## AcCd3P3 [P63/mmc]
r2SCAN+rVV10 results
calculated direct band gap with SOC: 0.91 eV

## Hf$_{3}$Si$_{2}$ contact on CdS(0001)
DFT-r2SCAN results
interfacial energy: -0.512 J/m2

## Bi1 O3 Pt1 [P2$_{1}$/m, #11]
DFT-r2SCAN results
calculated E$_{g}$: 1.10 eV

## Nb3 P2 [Pnma, #62]
DFT-r2SCAN results
mean atomic volume: 15.9 Å3/atom

## Pa1 Pu2 Te6 Tl3 [C2/m, #12]
DFT-HSE06 results
calculated E$_{g}$: 0.64 eV

## W5Ag [Cmmm], +2% biaxial strain in the (001) plane
EAM (force field) results
remark: without LO-TO splitting
highest phonon wavenumber at q = 0 (without LO–TO splitting): 227 cm-1

## Ni1 W7 [I4/mmm, #139]
PBEsol+DMFT results
maximum long-time d-shell magnetic moment in the paramagnetic phase: 0.121 μB
highest instantaneous on-site magnetic moment of the d electrons: 1.070 μB
quasiparticle mass renormalization: 1.101

## Co1 Pt3 [C2/m, #12], +3.6% biaxial strain in the (001) plane, other dimensions held
DFT-PBEsol results
magnetic moment per atom: 0.74 μ_B/atom
observed: unstrained Co0.25Pt0.75 (Pm-3m): saturation moment per atom 0.61 μB

## F7 P1 Sn1 [P1, #1], O replacing F (O$_{F}$), site 1a at 0.03 0.95 0.43
r2SCAN+rVV10 with HSE06 band edges results
ZPL energy for electron capture by the 0 charge state: 4.79 eV
d$_{FC}$ (electron capture, initial charge state 0): 1.85 eV
mean energy of the phonons coupled to electron capture by a center of charge 0: 57 meV
classical electron capture barrier ΔE$_{b}$ (initial charge 0): 1.18 eV
peak emission energy E$_{em}$ for electron capture at charge 0 (if radiative): 2.95 eV
full width at half maximum of the emission band at 300 K for electron capture at charge 0: 0.85 eV

## La2ScCu3Sb4 [I-42d]
DFT-r2SCAN results
mean atomic volume: 22.9 Å3/atom

## Al1 Bi1 In1 P1 [Pmm2, #25]
DFT (LDA) results
minimum optical phonon frequency ω$_{min}$ at the Γ point (imaginary modes negative): 45.30 cm-1

## Cr1 Fe1 Rb1 Te3 [P2$_{1}$/m, #11]
r2SCAN+rVV10 results
mean atoms-in-molecules (AIM) charge on Rb: 0.79 e
mean atoms-in-molecules (AIM) charge on Fe: 0.58 e
mean atoms-in-molecules (AIM) charge on Cr: 1.02 e
mean atoms-in-molecules (AIM) charge on Te: -0.79 e

## Au1 Fe2 Rh1 [I4/mmm, #139]
r2SCAN + SOC results
magnetocrystalline anisotropy energy per unit volume: 1.23 MJ/m³
anisotropy energy E$_{ani}$: 0.21 meV per magnetic atom
anisotropy field: 2.1 T
magnetic hardness parameter κ: 0.84
upper limit of the energy product: 440 kJ/m³
total spin magnetisation (μ₀M_spin): 1.49 T

## H3 Li2 Pd2 [Cmmm, #65], (021) face
DFT-r2SCAN results
surface energy: 0.62 J/m2

## Cr3 Si4 [I4/mmm, #139], (110) face, 8.5 Å film
mBEEF results
remark: doubtful: it includes the strain energy of another functional's geometry
surface energy: 1.91 J/m2

## B1 ScAs
DFT-HSE06 results
calculated E$_{g}$: 0.00 eV
observed: band gap 0 eV (metallic, no gap)

## SrLa2MgCo [P4/mmm]
DFT-r2SCAN results
unscreened Drude ħω_p: 3.03 eV
minimum unscreened ħω_p over polarizations: 2.66 eV
lowest plasmon frequency: 10.49 eV
plasmonic quality factor −ε$_{1}$/ε$_{2}$ at 633 nm: 0.27
solar absorptance α$_{s}$ (opaque): 41 %
VLT (10 nm film): 29 %

## TlAl3S5 [C2/m]
DFT-r2SCAN results
ΔE$_{hull}$: 42 meV/atom
energy of cohesion: 4.21 eV atom⁻¹
crystallographic density D$_{x}$: 4.19 g/cm^3
formation energy with SOC: -1.119 eV atom⁻¹

## NaPb2IO6 [Fm-3m]
DFT-r2SCAN results
effective mass of electrons: 0.41 m_e

## La3 O1 [R$\bar{3}$c, #167]
DFT-r2SCAN results
mean atomic volume: 27.8 Å3/atom

## Al2 Ge3 O9 [Cm, #8]
DFT-HSE06 results
enthalpy of formation: -2.19 eV atom⁻¹

## Ga1 Hf1 Pd2 [P6$_{3}$/mmc, #194], (20$\bar{2}$1) face
DFT-r2SCAN results
workfunction: 4.22 eV

## Au1 Bi1 Rb2 [Cmcm, #63]
r2SCAN+rVV10 results
crystallographic density D$_{x}$: 6.28 g/cm^3
formation energy ΔE$_{cp}$ relative to the most competing phases: -28 meV/atom
energy of cohesion: 2.49 eV atom⁻¹

## Rh3Bi12Cl2 [Fddd]
r2SCAN+rVV10 results
V$_{zz}$(Cl): -3.23 ×10²¹ V/m²
electric field gradient asymmetry η at the chlorine nucleus: 0.57
magnitude of e²qQ/h at the Cl site: 6.37 MHz
highest Cl NQR frequency: 3.36 MHz

## Mg4 Mn1 O5 [C2/m, #12]
DFT-HSE06 results
maximum absolute local magnetic moment on Mn (atomic-sphere integration): 4.22 μB

## B2 Ce2 Ir5 [R$\bar{3}$m, #166]
DFT-r2SCAN results
magnetic moment per atom: 0.10 μ_B/atom

## C7H7NO2S [P21/c]
r2SCAN+rVV10 results
C 2p PDOS per atom integrated over occupied states: 2.8
centre of gravity of the occupied C 2p states with respect to the top of the valence band: -4.64 eV
H 1s PDOS per atom integrated over occupied states: 0.6
centre of gravity of the occupied H 1s states with respect to the top of the valence band: -5.45 eV
O 2p PDOS per atom integrated over occupied states: 4.4
centre of gravity of the occupied O 2p states with respect to the top of the valence band: -3.43 eV

## Cd2 Zn1 [C2/m, #12], on the lattice of Au2Zn
DFT-HSE06 results
remark: without LO-TO splitting
highest phonon wavenumber at q = 0 (without LO–TO splitting): 184 cm-1

## Bi1 Sb2 [Cm, #8]
r2SCAN+rVV10 results
σ$_{abs}$/V for a small spherical nanoparticle in water at λ = 400–700 nm: 6.8 μm²/μm³
σ$_{abs}$/V for a small spherical nanoparticle in water at λ = 700–1350 nm: 2.1 μm²/μm³

## famatinite-type Cu$_{3}$AsSe$_{4}$
DFT-r2SCAN results
temperature derivative of thermal pressure in the a direction at 300 K: 2.3 MPa/K
thermal pressure slope ∂P$_{th}$/∂T along b at 300 K: 2.3 MPa/K
thermal pressure slope ∂P$_{th}$/∂T along c at 300 K: 2.3 MPa/K

## Ag1 Cu1 Pt1 S2 [P$\bar{4}$m2, #115]
r2SCAN+rVV10 results
crystallographic density D$_{x}$: 8.16 g/cm^3
formation energy ΔE$_{cp}$ relative to the most competing phases: 36 meV/atom
energy of cohesion: 4.20 eV atom⁻¹
total density of states (TDOS) at E$_{F}$: 0.34 per eV per atom

## Gd1 Sn6 V6 [P6/mmm, #191], 119Sn Mössbauer effect
DFT-r2SCAN results
mean IS (vs. CaSnO$_{3}$ or SnO$_{2}$): 1.80 mm/s